Calculated properties

## Mo$_{2}$SiO$_{7}$ [P4$_{2}$/mcm]
a learned potential, on a structure that the potential relaxed and DFT didn't results
MLIP-relaxed volume (no DFT relaxation): 18.58 A^3/atom
MLFF formation energy E$_{form}$ of the MLFF-optimised structure without DFT re-optimisation: -2.137 eV per atom
ML-potential decomposition energy (negative if stable, structure relaxed by the potential and not by DFT): 212 meV/atom

## Li2Se [P4/nmm]
a learned potential, on a structure that the potential relaxed and DFT didn't results
MLIP-relaxed volume (no DFT relaxation): 16.50 A^3/atom
MLFF formation energy E$_{form}$ of the MLFF-optimised structure without DFT re-optimisation: -1.390 eV per atom
ML-potential decomposition energy (negative if stable, structure relaxed by the potential and not by DFT): 74 meV/atom
lab value: Li2Se (Fm-3m): volume 18.05 Å³/atom (diffraction), formation enthalpy -96 kcal/mol (298 K)